When monoclinic Li$_{2}$CoGeS$_{4}$ (Pc, monoclinic) is calculated with DFT-LDA, the maximum local spin moment is 2.227 μB.
When monoclinic C$_{12}$H$_{24}$MnN$_{6}$O$_{2}$S$_{4}$ (P2$_{1}$/c, monoclinic) is calculated with rVV10, the maximum local spin moment is 4.229 μB.
We ran r2SCAN+rVV10 on ilmenite-type MnNiO$_{3}$ (under biaxial strain of -1% in the (0001) plane) and found that its maximum local spin moment is 2.526 μB. Measurements on unstrained MnNiO3 (R-3) find an ordered moment of 2.2 μB (for Mn, neutron diffraction).
We ran HSE06+D3(BJ) on orthorhombic TiBrI$_{2}$ (Ama2, orthorhombic) (uniaxially strained by +3% along [010]) and found that its maximum local spin moment is 0.930 μB.
When tetragonal Cu$_{2}$MnSiSe$_{4}$ (I$\bar{4}$2m, tetragonal) (under biaxial strain of +0.8% in the (001) plane) is calculated with DFT (r2SCAN), the maximum local spin moment is 4.437 μB, the energy relative to the unstrained structure is 0.691 meV atom⁻¹ and the avg. in-plane stress (+ = tension) is 0.637 GPa.
We ran DFT (PBEsol) on a neutral H interstitial in Na2LiIrCl6 (R3) (40-atom cell) (remark: doubtful: the result may have an error that comes from the set-up or the analysis) and found that its maximum local spin moment is 0.272 μB.
We ran hybrid DFT (HSE06) on a two-dimensional crystal of NpO$_{2}$F$_{2}$ and found that its maximum local spin moment is 1.121 μB.
When orthorhombic manganese cobalt boride (MnCo$_{2}$B$_{4}$) (Immm, orthorhombic) (collinear uudd ordering) is calculated with DFT (PBEsol), the maximum local spin moment is 1.395 μB, the ΔE vs. the calculation with initially parallel spins is 5.752 meV per Mn atom and the average DOS within approximately ±0.4 eV of the Fermi level is 0.459 states/eV per atom.
We ran hybrid DFT (HSE06) on the (110) facet of tetragonal intermetallic Hf$_{2}$ZrCo$_{3}$ (P4/mmm, tetragonal) (slab thickness = 8.8 Å) (remark: doubtful) and found that its maximum local spin moment is 1.619 μB.
We ran AM05 on tetragonal cesium rubidium manganese oxide (CsRb$_{2}$MnO$_{4}$) (I$\bar{4}$2m, tetragonal) (at 1 GPa) and found that its maximum local spin moment is 1.535 μB.
When rhombohedral silver copper fluoride (AgCuF$_{6}$) (R$\bar{3}$, rhombohedral) is calculated with r2SCAN+SOC, the maximum local spin moment is 0.021 μB.
We ran PBEsol+U on tetragonal calcium vanadium oxide (Ca$_{2}$VO$_{4}$) (I$\bar{4}$2d, tetragonal) (alternating spin-up and spin-down (001) planes) and found that its maximum local spin moment is 0.925 μB.
We ran rVV10 on rhombohedral vanadium platinum sulfide (VPt$_{2}$S$_{6}$) (R$\bar{3}$, rhombohedral) (alternating spin-up and spin-down (10$\bar{1}$0) planes) and found that its maximum local spin moment is 1.165 μB.
We ran HSEsol on monoclinic TbHO$_{2}$ and found that its maximum local spin moment is 5.909 μB. In the lab, TbHO2 (P21/m) shows an ordered moment of 8.02 μB (for Tb, 4.2 K, neutron powder diffraction).
We ran r2SCAN+rVV10 on tetragonal silver manganese tin selenide (Ag$_{2}$MnSnSe$_{4}$) (I$\bar{4}$2m, tetragonal) and found that its maximum local spin moment is 4.408 μB.
We ran hybrid DFT (HSE06) on Ba2NiOsO6 (Fm-3m) and found that its maximum local spin moment is 1.744 μB. As measured, it has an ordered moment of 2.13 μB (for Ni, 5 K, neutron powder diffraction in 45 kOe).
We ran DFT (r2SCAN) on rhombohedral strontium vanadium fluoride (SrVF$_{6}$) (R$\bar{3}$m, rhombohedral) (under biaxial strain of -1% in the (11$\bar{2}$0) plane) and found that its maximum local spin moment is 0.835 μB, its energy relative to the unstrained structure is -0.209 meV atom⁻¹ and its avg. in-plane stress (+ = tension) is -1.022 GPa.
We ran revPBE0 on rhombohedral cobalt manganese oxide (CoMnO$_{3}$) (R3, rhombohedral) (at the lattice parameters of CoNbO$_{3}$) and found that its maximum local spin moment is 3.036 μB.
When Ba2LaRuO6 (P-1) is calculated with r2SCAN+rVV10, the maximum local spin moment is 2.134 μB. As measured, it has an ordered moment of 1.96 μB (powder, for Ru, neutron diffraction).
When Cu2MnSiS3Se (Cm) (at 2.5 GPa) is calculated with WC, the maximum local spin moment is 4.078 μB.
When monoclinic vanadium zinc bromide (VZnBr$_{4}$) (C2/m, monoclinic) is calculated with DFT-LDA (remark: not the ground state), the maximum local spin moment is 2.558 μB and the m$_{h}$* (harmonic average over directions) is 1.651 m₀.
We ran PBEsol+SOC on Na2NiBr5 (I4mm) and found that its maximum local spin moment is 0.632 μB and its largest absolute orbital contribution to an atom's magnetic moment is 0.017 μB.
When Gd2Mo2O7 (C2/m) is calculated with DFT (r2SCAN), the maximum local spin moment is 6.725 μB. As measured, Gd2Mo2O7 (Fd-3m) has an ordered moment of 5.7 μB (for Gd, 1.7 K, neutron powder diffraction).
We ran hybrid DFT (HSE06) on a two-dimensional crystal of manganese gallium selenide (Mn$_{2}$Ga$_{2}$Se$_{5}$) (two monolayers in the same orientation, selenium above selenium) and found that its maximum local spin moment is 4.595 μB.